DFT results

Compound  Symmetry  Case  Method  Remark  Result  measured
CoPt  P-3m1  biaxially strained by +1% in the (0001) plane  DFT (LDA)  -  density of states within about 0.2 eV of the Fermi level 0.759 states/eV per atom; mean Fermi velocity 4.621 10⁵ m/s; spin polarisation near the Fermi level -42.92 %; largest spin moment on one atom 1.831 μB; orbital moment of the most magnetic element 0.101 μB  CoPt (P4/mmm): ordered moment = 1.7 μB (for Co, on a powder)
TiNi2Si3  R3m  under 4.5 GPa pressure  WC  -  density of states within about 0.2 eV of the Fermi level 0.258 states/eV per atom  -
K2NbCl2Br4  C2/m  under 1.5 GPa pressure  DFT-r2SCAN  -  density of states within about 0.2 eV of the Fermi level 0.942 states/eV per atom  -
Mg5Pd4Co  P4/mmm  -  TPSS  -  density of states within about 0.2 eV of the Fermi level 0.397 states/eV per atom  -
MAX-phase Ti2AlN  -  [0001] axis strained uniaxially by +0.8%  DFT-PBEsol  -  density of states within about 0.2 eV of the Fermi level 0.465 states/eV per atom; energy relative to the unstrained cell 0.669 meV/atom; uniaxial stress, positive in tension 2.021 GPa  -
PtAg3  Pm-3m  under 2 GPa pressure  WC  doubtful  density of states within about 0.2 eV of the Fermi level 0.294 states/eV per atom  -
PtTe2  P-3m1  +1% uniaxial strain along [11-20]  DFT (LDA)  -  density of states within about 0.2 eV of the Fermi level 0.425 states/eV per atom; mean Fermi velocity 6.011 10⁵ m/s; energy relative to the unstrained cell 0.699 meV/atom; uniaxial stress, positive in tension 1.034 GPa  -
Sc4S  R-3m  under 2 GPa pressure  LDA (VWN)  -  density of states within about 0.2 eV of the Fermi level 1.377 states/eV per atom  -
MgPt2Zn2Ga2  R-3m  (11-20)-oriented surface, 4.3-Å-thick slab  DFT-HSE06  -  density of states within about 0.2 eV of the Fermi level 0.398 states/eV per atom  -
La6AgIn5  -  (010) film, about 8 Å thick ({110} on the underlying cubic axes), with Ga for the outermost In  DFT-PBEsol  -  density of states within about 0.2 eV of the Fermi level 1.139 states/eV per atom  -
TaMoAuPt  Pmmm  on the lattice of TaMoRhPt  WC  -  density of states within about 0.2 eV of the Fermi level 0.987 states/eV per atom; mean Fermi velocity 3.416 10⁵ m/s  -
HfTe2 (hafnium ditelluride)  P63mc  under 4.5 GPa pressure  HSE06+D3(BJ)  -  density of states within about 0.2 eV of the Fermi level 0.263 states/eV per atom  -
rock-salt TaC  Fm-3m  -  HSEsol  -  density of states within about 0.2 eV of the Fermi level 0.247 states/eV per atom; mean Fermi velocity 12.09 10⁵ m/s  -
Sn3Se4Te2  P-3m1  -  r²SCAN+rVV10  -  density of states within about 0.2 eV of the Fermi level 0.156 states/eV per atom  -
WSi2C3  I-4m2  -  DFT-PBEsol  -  density of states within about 0.2 eV of the Fermi level 0.542 states/eV per atom  -
CoGa2Al6  Immm  (100)-oriented surface, 8.2-Å-thick slab  DFT-PBEsol  doubtful  density of states within about 0.2 eV of the Fermi level 0.413 states/eV per atom  -